NaTl2PS4 in I-42m by HSE06 -> theoretical bandgap energy 2.0 eV
CsRbBeSiTe4 in C2 by HSE06 -> theoretical bandgap energy 2.1 eV
perovskite dysprosium orthochromite by r²SCAN+rVV10 (remark: 4f levels left out) -> theoretical bandgap energy 2.5 eV; vs experiment: optical gap = 3.28 eV (from a Tauc plot for a direct gap, at an unstated temperature, by diffuse reflectance, on a powder)
MnAl3 in P42/mnm, -0.8% isotropic strain within the (001) plane by PBEsol -> theoretical bandgap energy 0.0 eV; vs experiment: unstrained MnAl3 (phase not stated): band gap = 0 eV (metallic, no gap)
AgInSeS in Cc by HSE06 -> theoretical bandgap energy 1.2 eV
Hg2SiS4 in I-42m by DD-r²SCANH -> theoretical bandgap energy 2.4 eV
Sr2RuNbO6 in I4/m by HSE06 -> theoretical bandgap energy 0.2 eV
KSrI3 in Cmcm, at 4 GPa by sX-LDA -> theoretical bandgap energy 3.9 eV
Sc2Ru3Co in R-3m, [0001] axis strained by +2%, remaining dimensions unchanged by WC -> theoretical bandgap energy 0.0 eV
CaHfIrGa in F-43m by HSE06 -> theoretical bandgap energy 1.6 eV
CuVP2S6 in P1 by HSE06 -> theoretical bandgap energy 1.9 eV
C7H14N4OS in P-1 by HSE06 -> theoretical bandgap energy 3.6 eV
SrSeS2 in C2/c by HSE06 -> theoretical bandgap energy 1.6 eV
AgAsO2 in C2 by HSE06 -> theoretical bandgap energy 3.6 eV
K2NiCl5 in I4mm by HSE06 -> theoretical bandgap energy 1.7 eV
Ra3SrV2W2O12 in R-3 by r²SCANh -> theoretical bandgap energy 1.3 eV
TaCoRhZn in F-43m by r2SCAN -> theoretical bandgap energy 0.0 eV
Sr2WMoO6 in P21/c by r²SCAN+U -> theoretical bandgap energy 1.3 eV
Ge3O4 in Pbam by HSE06 -> theoretical bandgap energy 2.3 eV
Ga2GeSe in I-42d, on the lattice of Ga2GeS by HSE06 -> theoretical bandgap energy 1.7 eV
CdMnTeO6 in P-31c by r²SCAN+U -> theoretical bandgap energy 2.6 eV
C20H28Se4 in P-1 by LDA -> theoretical bandgap energy 0.9 eV
In5As3S3 in Pmm2 by HSE06 -> theoretical bandgap energy 1.0 eV
Sr4Ga(CN2)N3 in P21/c by HSE06 -> theoretical bandgap energy 2.6 eV